Simulation summary

compound; symmetry; case; theory; remark; result; experiment
La1 Os4 Sb12; Im-3; -; HSE06; -; characteristic Debye temperature Θ 299 K; Debye temperature = 270 K (single crystal, calorimetric, relaxation calorimetry)
Ca2Pd3Sb; P63/mmc; (10-10) surface, 4.8 Å film; r2SCAN+SOC; -; work function φ 3.0 eV; -
K3Pa3PuTe8; R-3m; -; r2SCAN+rVV10; -; "average Bader volume per K atom 22.5 Å^3; average Bader volume per Pa atom 24.0 Å^3; average Bader volume per Pu atom 23.9 Å^3; average Bader volume per Te atom 49.6 Å^3"; -
Zn0.743Sn0.257Se; F-43m; random alloy; r2SCAN; The cell didn't keep the structure that is given, since its atoms moved up to 1.4 Å from their sites and it was strained by 7%, so its values are those of a distorted form; "enthalpy of mixing 16.6 meV per atom; interaction parameter of mixing Ω_mix 0.174 eV per shared site; ρ_calc 5.25 g/cc; volume in excess of the Vegard's law prediction -3.9 %"; -